MnGe2Cl6 (space group C2/m), V_Cl^{×} (1-fold site), 27-atom host supercell / HSE06 (remark: doubtful: the moment doesn't fit the electron count, so bands are partly filled on this k-mesh) / computed widest band gap in the vicinity of the Fermi level 3.591 eV / computed HOMO-LUMO gap 0.000 eV / total spin moment per cell 14.5 Bohr magnetons / max. atomic spin moment m_s 4.564 Bohr magnetons
MgP2H10O10 (space group P-1), Sb substituting for P, 1 in 4 / r2SCAN-L / computed widest band gap in the vicinity of the Fermi level 4.079 eV / computed HOMO-LUMO gap 4.079 eV
Chevrel-phase Mo3Se4, Te_Se (3-fold site), 12.5% Te substitution / LDA (VWN) / computed widest band gap in the vicinity of the Fermi level 0.956 eV / computed HOMO-LUMO gap 0.020 eV; vs lab value: undoped Mo3Se4 (Chevrel phase, R-3): band gap 0 eV (a metal, no gap)
HfSnGe2O8 (space group C2/m) / HSE06 / computed widest band gap in the vicinity of the Fermi level 3.756 eV / computed HOMO-LUMO gap 3.756 eV
Cs4SSe (space group R-3m), V_S^{×}, 24-atom host supercell / MGGAC / computed widest band gap in the vicinity of the Fermi level 1.948 eV
magnesium ditantalate (space group P42/mnm), Cd_Ta, 1 out of 8 / LDA (remark: doubtful: the moment doesn't fit the electron count, so bands are partly filled on this k-mesh) / computed widest band gap in the vicinity of the Fermi level 2.898 eV / computed HOMO-LUMO gap 0.000 eV; vs lab value: MgTa2O6 (P42/mnm): optical gap 4.28 eV (at an unstated temperature, from the absorption edge in transmission, on a single crystal)
wolframite-type nickel tungsten oxide, Se_O (next to 1 Ni and 2 W), 1 out of 16 / HISS (remark: not the ground state) / computed widest band gap in the vicinity of the Fermi level 3.027 eV / computed HOMO-LUMO gap 3.027 eV / total spin moment per cell 8 Bohr magnetons / max. atomic spin moment m_s 1.792 Bohr magnetons; vs lab value: undoped NiWO4 (wolframite, P2/c): band gap 2.97 eV
BNT (space group P4mm) / HLE17 / computed widest band gap in the vicinity of the Fermi level 2.558 eV / computed HOMO-LUMO gap 2.558 eV; vs lab value: Na0.5Bi0.5TiO3 (alloy, R3c): optical gap 3.03 eV (ceramic, direct-gap Tauc plot, UV-visible Tauc plot)
BaVS2O8 (space group R-3) / DD-RSH-CAM / computed widest band gap in the vicinity of the Fermi level 7.478 eV / computed HOMO-LUMO gap 7.478 eV / max. atomic spin moment m_s 2.528 Bohr magnetons
M-type lutetium orthotantalate, P_O (4-fold site), 6.25% P substitution / DD-r2SCANH (remark: doubtful) / computed widest band gap in the vicinity of the Fermi level 2.446 eV
W2Mo3Se10, P_Se (site 2 of 5) in a sheet, 1 out of 20 / HISS / computed widest band gap in the vicinity of the Fermi level 1.020 eV / computed HOMO-LUMO gap 0.579 eV / total spin moment per cell 1 Bohr magnetons
CaLaCuSSe2 (space group Cmcm), V_La^{×}, 36-atom host supercell / HSE06 (remark: doubtful: the run may have ended in a false, metastable or unconverged electronic or spin state) / computed widest band gap in the vicinity of the Fermi level 1.634 eV / computed HOMO-LUMO gap 0.000 eV
magnesium boronitride (space group P4/mmm), Ge_B, 1 out of 8 / r2SCAN / computed widest band gap in the vicinity of the Fermi level 0.976 eV / computed HOMO-LUMO gap 0.000 eV
wurtzite-stannite copper zinc silicon selenide, Bi_Se (site 3 of 3), 1 out of 16 / HSE06 (remark: doubtful) / computed widest band gap in the vicinity of the Fermi level 0.795 eV; vs lab value: undoped Cu2ZnSiSe4 (orthorhombic, wurtzite-derived, Pmn21): band gap 2.2 eV
Ba2BiTaO6 (space group R-3) / rev-vdW-DF2 / computed widest band gap in the vicinity of the Fermi level 2.591 eV / computed HOMO-LUMO gap 2.591 eV; vs lab value: Ba2BiTaO6 (R-3): band gap 3.2 eV (film, 40 nm, optical absorption)
AlZrTaO6 (space group P42nm) / HSEsol / computed widest band gap in the vicinity of the Fermi level 4.319 eV / computed HOMO-LUMO gap 4.319 eV